DFT results

InPd2La2 [P4/mbm] was studied in DFT (r2SCAN), where its unscreened plasma energy of free electrons equals 3.46 eV, its least unscreened plasma energy over polarisations equals 3.33 eV, its lowest plasmon equals 10.79 eV, its plasmonic quality −ε1/ε2 at 633 nm equals 0.15, its sunlight absorbed by an opaque piece equals 43 % and its daylight through a 10 nm film equals 34 %.
NiMn3 [Fm-3m] was studied in DFT (r2SCAN), where its mean Bader basin volume (Mn) equals 12.8 Å³ and its mean Bader basin volume (Ni) equals 14.8 Å³.
B2 RuZr was studied in PET-OMat (a learned potential that was trained on PBE), at its own relaxed structure and not DFT's, where its formation energy equals -0.65 eV per atom. In experiments on RuZr (Pm-3m), the formation enthalpy is -137 kJ/mol (calorimetry).
NiCoRh2Mo4 [Pmm2] (1/1 SL) was studied in DFT (r2SCAN), where its density equals 10.72 g/cm³, its mean distance to the nearest neighbour equals 2.640 Å, its lattice constant a equals 4.337 Å, its lattice constant b equals 5.329 Å, its lattice constant c equals 4.741 Å and its mean distance from Ni to its 12 nearest neighbours equals 2.685 Å.
Mg(Ga) in Ga2MgSiN4 [I-42m] was studied in DD-RSH-CAM, where its transition level above valence band (0/-1) equals 1.07 eV and its transition level below conduction band (0/-1) equals 3.76 eV.
AlNi3Si [C2/m] was studied in DFT (r2SCAN), where its unscreened plasma energy of free electrons equals 4.66 eV, its least unscreened plasma energy over polarisations equals 3.98 eV, its lowest plasmon equals 19.63 eV, its plasmonic quality −ε1/ε2 at 633 nm equals 0.26, its sunlight absorbed by an opaque piece equals 41 % and its daylight through a 10 nm film equals 36 %.
Within r2SCANh, Ba4Ge3O10 [Cmce] is found to have a theoretical band gap of 5.09 eV.
Within r2SCAN+D3(BJ)-ATM, Sc2C [P-3m1] (+1% (0001) biaxial strain) is found to have a density of states within about 0.2 eV of the Fermi level of 0.793 states/eV per atom, a mean Fermi velocity of 2.168 10⁵ m/s, an energy relative to the unstrained cell of 2.798 meV/atom and a mean in-plane stress, positive in tension of 2.497 GPa.